First-principles data

IrAl6Si2 (space group P-62m), 193Ir Mössbauer spectrum by r²SCAN => isomer shift at Ir nuclei with respect to a metallic Ir absorber 1.11 mm/s
LiYbSb (space group Pnma), dilute Nb solute by r²SCAN (remark: it replaces Yb; with a chemical potential of -1.77 eV for the replaced atom) => enthalpy of solution from the pure element 1.41 eV
Ca$_2$InRh$_3$O$_8$ (space group R3m, #160) by r²SCAN => E$_{hull}$ 114 meV/atom, atomization energy per atom 4.96 eV per atom, calculated density 5.88 g cm⁻³
ZrIrP (space group Pnma, #62) by r²SCAN => Zr 4d contribution to N(E$_F$) in states per eV per Zr atom 0.15, Ir 5d contribution to N(E$_F$) in states per eV per Ir atom 0.19, P 3p contribution to N(E$_F$) in states per eV per P atom 0.042
diamond-cubic carbon, interstitial oxygen diffusion, net charge 0 by RPA+ on r2SCAN's orbitals (remark: r2SCAN's own value at that k-point differs by 0.53 eV from that with the cell's usual sampling, so the defect's levels disperse or its state differs) => E$_{mig}$ for diffusion in three dimensions 3.20 eV
Ag$_2$InGaTe$_2$Se$_2$ (space group C2, #5) by r2SCAN+rVV10 => shear modulus 14.2 GPa, Young's modulus 39.0 GPa, Poisson's coefficient ν 0.37, calculated density 5.86 g cm⁻³, bulk modulus 50.0 GPa, A^U 0.88
zincblende aluminium arsenide (space group F$\bar{4}$3m, #216) by r2SCAN+rVV10 => top Γ-point phonon frequency ν$_{max}$ with the long-range dipole-dipole (LO-TO) correction 401 cm⁻¹, longitudinal optical phonon frequency at the Γ point 401 cm⁻¹ [lab value: zone-centre LO phonon = 12.1 THz, or 404 cm⁻¹ (cubic)]
Ti$_4$CN$_3$ (space group Pm$\bar{3}$m, #221), Al as a dilute alloying solute by r²SCAN (remark: it replaces Ti) => heat of solution ΔH$_{sol}$ at the solubility limit 0.97 eV, volume change of the host lattice -1.8 Å³ per solute atom
Mg$_2$TaN$_3$ (space group C2/m, #12), (10$\bar{1}$) surface plane, terminated by Mg$_2$TaN$_3$ over Mg$_2$TaN$_3$ by r²SCAN => outward displacement of the outermost Mg atoms relative to the slab centre 0.02 angstrom, outward displacement of the outermost Ta atoms relative to the slab centre -0.14 angstrom
Pt$_3$PdS$_8$ (space group R$\bar{3}$m, #166) by rMS-RPBEl (remark: doubtful) => orientationally averaged effective hole mass (harmonic average) 1.858 m_0
MgS (magnesium sulphide) (space group P4$_2$/mnm, #136) by r²SCAN => atomic volume 23.5 Å^3/atom [lab value: MgS (Fm-3m): volume = 17.61 Å³/atom (diffraction)]
monoclinic zirconium oxide, $\mathrm{C_{O}}$-$\mathrm{V_{O}}$ associate by HSE06 => metastable transition level (5+/4+) above E$_v$ 2.52 eV, metastable transition level (5+/4+) below E$_c$ 2.69 eV, metastable transition level (4+/3+) above E$_v$ 2.64 eV, metastable transition level (4+/3+) below E$_c$ 2.56 eV, metastable triple donor level (3+/2+) above E$_v$ 2.81 eV, metastable triple donor level (3+/2+) below E$_c$ 2.40 eV
Ni2P5O16 (space group P2/c) by r2SCAN+U => stiffness coefficient c$_{11}$ 95.6 GPa, stiffness coefficient c$_{22}$ 92.9 GPa, stiffness coefficient c$_{23}$ 40.4 GPa, stiffness coefficient c$_{33}$ 80.5 GPa
RbCaZnCl$_5$ (space group C2/c, #15) by r2SCAN+rVV10 => Ca quadrupolar coupling constant C$_Q$ (absolute value) 3.23 MHz, highest nuclear quadrupole resonance frequency of calcium 0.687 MHz, EFG V$_{zz}$ (Zn) -1.32 ×10²¹ V/m², η of the EFG at Zn 0.72, Zn quadrupolar coupling constant C$_Q$ (absolute value) 3.90 MHz, highest nuclear quadrupole resonance frequency of zinc 1.08 MHz
MnTiVSe$_2$S$_2$ (space group Cm, #8) by r²SCAN => stiffness coefficient c$_{11}$ 109 GPa, stiffness coefficient c$_{12}$ 39.1 GPa, stiffness coefficient c$_{13}$ 32.5 GPa, stiffness coefficient c$_{22}$ 130 GPa, stiffness coefficient c$_{23}$ 34.5 GPa, stiffness coefficient c$_{33}$ 118 GPa
FeIr$_5$Al$_6$ (space group Cmmm, #65) by r²SCAN => stiffness coefficient c$_{11}$ 439 GPa, stiffness coefficient c$_{12}$ 142 GPa, stiffness coefficient c$_{13}$ 149 GPa, stiffness coefficient c$_{22}$ 440 GPa, stiffness coefficient c$_{23}$ 148 GPa, stiffness coefficient c$_{33}$ 435 GPa